crystal; space group; observed; method; longitudinal elastic wave velocity of the polycrystalline aggregate [km/s]; polycrystalline shear wave velocity vs [km/s]; elastic Debye temperature [K]
ZnSb2O6; P42/mnm; Debye temperature = 539 K (tetragonal trirutile, ceramic, calorimetric, heat capacity); r2SCAN, from the elastic constants; 7.02; 3.82; 554